First-principles data

rutile tin dioxide by GLLB-SC -> electron effective mass 0.25 electron masses; vs measured: electron mass 0.3 m_e (density-of-states)
HgIr4Zr in No. 216, lattice fixed to that of ZrIr4In by r²SCAN -> calculated band gap 0.00 eV
(010)-oriented O4VW surface in No. 65, film 10.3 angstroms in thickness by WC -> density of states within about 0.2 eV of the Fermi level 0.519 states/eV per atom, spin polarisation near the Fermi level 44.86 %, largest spin moment on one atom 1.802 μB
ordered Ga0.25In0.75N in No. 215, carbon substituting for nitrogen (CN), 6.25% C substitution by GGA-PBE -> calculated gap between filled and empty levels 0.000 eV
AlSbSiTe in No. 156 by HSE06 -> calculated least direct gap 1.82 eV
CsLuS2 in No. 166 by r2SCAN+rVV10 -> bulk modulus 50 GPa
AsPb in No. 225 by r²SCAN -> formation energy 0.01 eV per atom
BeCaS4Si in No. 82 by GGA-PBE -> formation energy -1.17 eV per atom
layered perovskite potassium tetrafluorozincate by GGA-PBE -> volume 16.2 Å³ per atom; vs measured: volume 15.42 Å³/atom (diffraction)
Cl6KMn4N in No. 6 by r2SCAN+U -> formation energy -1.45 eV per atom
AlF6Rb2Tl in No. 225 by HSE06 -> calculated band gap 6.54 eV
InO7VY2 in No. 8 by HSE06 -> calculated band gap 4.69 eV